Calculated properties

r2SCAN+rVV10 run on ordered Hf0.5Ti0.5O2 (space group P-1) finished: bulk modulus B = 178 GPa; vs expt.: Hf0.5Ti0.5O2 (columbite-type (alpha-PbO2), disordered cations, Pbcn): bulk modulus 147 GPa (ceramic, 300 K, high-pressure x-ray diffraction)